Simulation summary

## SrCa8Sb6 (#148)
r2SCAN+rVV10 results
calculated direct gap Eg^dir: 1.68 eV
calculated fundamental gap including spin–orbit effects: 1.25 eV

## C13H8CuN4O6 (#2)
r2SCAN+rVV10 results
net magnetization: 0.038 T

## ordered Sn0.6Si0.4 (#166), (0001) in-plane biaxial strain of +1%
GFN1-xTB (tight binding) results
average volume per atom: 29.0 Å³ per atom

## Cu3Sn (P63/mmc), dilute Ca solute
r2SCAN results
remark: it replaces Sn
enthalpy of solution at saturation: 1.55 eV
volume change of the host lattice: 9.3 Å³ per solute atom

## V2Ni13 (P-1)
r2SCAN results
V 3d orbital occupancy per atom: 4.0
barycentre of the filled part of the V 3d band referenced to the Fermi energy: -2.69 eV
Ni 3d orbital occupancy per atom: 8.8
barycentre of the filled part of the Ni 3d band referenced to the Fermi energy: -2.26 eV

## Mn2NbAl (#123)
r2SCAN results
magnetic moment at the Mn site: 3.03 μB
magnetic moment at the Nb site: -1.07 μB
magnetic moment at the Al site: -0.12 μB

## Ca2SbSe (#12)
r2SCAN+rVV10 results
unscreened plasma frequency: 3.50 eV
square root of the mean-square Fermi velocity: 6.85 ×10⁵ m/s
figure of merit ρ0λ: 28.4 ×10⁻¹⁶ Ω m²
lowest free-carrier plasma energy: 0.18 eV
ħω_p (max): 4.74 eV
ρ0λ along the best axis: 14.8 ×10⁻¹⁶ Ω m²

## melt-quenched amorphous zirconium titanium oxide (Zr0.95Ti0.05O2)
r2SCAN+rVV10 results
remark: a learned potential made the glass
average Z*(O): -2.60 e
average Z*(Ti): 4.78 e
average Z*(Zr): 5.23 e

## Cu2GaCrO4 (#164), at a temperature of 300 K
r2SCAN+U results
cubic-to-harmonic force ratio in percent at classical thermal displacements: 16
percentage contribution of four-phonon processes to the scattering of heat-carrying phonons: 11
percentage of lattice thermal conductivity from wave-like tunnelling: 1

## ZrAuZn2 (#63)
r2SCAN results
elastic shear modulus: 44.3 GPa
modulus of elasticity in tension: 119 GPa
lateral contraction ratio ν: 0.34
density ρ: 10.3 g/cm^3
B: 125 GPa
A^U: 0.72

## In3O4 (#15)
r2SCAN results
average volume per atom: 13.8 Å³ per atom

## Sc4NiB14 (#128)
r2SCAN results
scandium electric field gradient (Vzz): -2.24 ×10²¹ V/m²
EFG asymmetry (Sc): 0.21
Sc NQCC (absolute value): 11.9 MHz
position of the highest-frequency peak in the scandium NQR spectrum: 2.54 MHz
nickel electric field gradient (Vzz): 4.68 ×10²¹ V/m²
EFG asymmetry (Ni): 0.00

## Sb2TeS2 (#160)
r2SCAN+rVV10 results
layer exfoliation energy: 21.3 meV Å⁻²
E_exfol/atom: 60 meV atom⁻¹
vacuum level difference between the two sides of the monolayer: 0.91 eV
monolayer thickness t (top to bottom atomic plane): 6.65 Å

## MAX-phase niobium gallium carbide
r2SCAN results
max. phonon frequency: 632 1/cm
first moment of the normalized phonon density of states: 288 1/cm
Debye temperature from the mean lattice vibrational frequency: 553 K
width of the largest phonon bandgap: 296 1/cm
vibrational energy at 0 K: 53.6 meV atom⁻¹
gravimetric heat capacity at constant volume (298 K): 0.308 J/g·K

## Y2PtZn (#123)
r2SCAN results
remark: without LO-TO splitting
maximum zone-center phonon frequency (no LO-TO splitting): 186 1/cm

## samarium manganite (#62)
r2SCAN+U results
average volume per atom: 11.8 Å³ per atom
experiment: volume = 11.78 Å³/atom (diffraction)